Calculated properties

PBEsol+DMFT gives Ru_Ge (6-fold site) in tetragonal germanium nitride (space group I4₁/amd, #141) (1/12 substitution) a largest local d moment surviving at long times in the paramagnet of 1.614 Bohr magnetons and an instantaneous d-shell moment (maximum over sites) of 2.039 Bohr magnetons.
r2SCAN+rVV10 predicts that triclinic C₂₀H₁₄Br₂O₂ (space group P1̄, #2) has an electron effective mass along a direction 11° from [11̄1̄] of 4.7 m0, an electron effective mass along a direction 20° from [111̄] of 9.4 m0 and an electron effective mass along a direction 27° from [101] of 30 m0.
TM gives RuCo6Ag3 (space group P3m1) a magnetic moment of 0.95 Bohr magnetons per atom.
r2SCAN predicts that SrCa2WO6 (space group R3) has a vibrational free energy F_vib at T = 50 K of 61 meV atom⁻¹, a vibrational free energy F_vib at T = 100 K of 59 meV atom⁻¹, a vibrational free energy F_vib at T = 200 K of 49 meV atom⁻¹, a vibrational free energy F_vib at T = 298 K of 31 meV atom⁻¹, a vibrational free energy F_vib at T = 600 K of -62 meV atom⁻¹ and a vibrational free energy F_vib at T = 1000 K of -241 meV atom⁻¹.
r2SCAN predicts that SrEuCd2Pb2 (space group P3m1) has a cell volume per atom of 29.8 Å³/atom.
HSE06 predicts that ullmannite-type IrSbSe (space group P213) has an E_f of -0.65 eV/atom.
r2SCAN+rVV10 gives Cu2GaAlO4 (space group P2/m) an E_f of -1.93 eV/atom.
r2SCAN+rVV10 predicts that monoclinic As₂Ca₆I₃Sb (space group C2/m, #12) has an EFG Vzz (Sb) of 4.19 ×10²¹ V/m², an EFG asymmetry parameter η at the Sb site of 0.03, an unsigned quadrupole coupling constant (QCC) of Sb of 55.1 MHz, a highest Sb NQR frequency of 16.5 MHz, an EFG Vzz (As) of 3.30 ×10²¹ V/m² and an EFG asymmetry parameter η at the As site of 0.01.
r2SCAN predicts that Ni4Pd5Ag (space group P4/mmm) has a density of states at the Fermi energy of 1.09 per eV per atom.
In experiments on FePd3 (AuCu3 type, Pm-3m), the ordered moment is 2.73 μB (for Fe, literature value, atomic order possibly incomplete). rSCAN gives FePd3 (space group R-3m) a density of states N(E) averaged over approximately EF ± 0.4 eV of 0.768 states/eV per atom, a spin polarization around the Fermi energy of -48.75 % and a largest local magnetic moment (spin contribution) of 3.503 Bohr magnetons.
LDA gives NbRu2RhAl2 (space group P4mm) a calculated VBM–CBM gap of 0.00 eV.
When AlGa2N3 (alloy, P63mc) is measured, the band gap is 4.09 eV (film, photoluminescence peak). evGW0 predicts that orthorhombic AlGa₂N₃ (space group Imm2, #44) has a calculated VBM–CBM gap of 4.37 eV.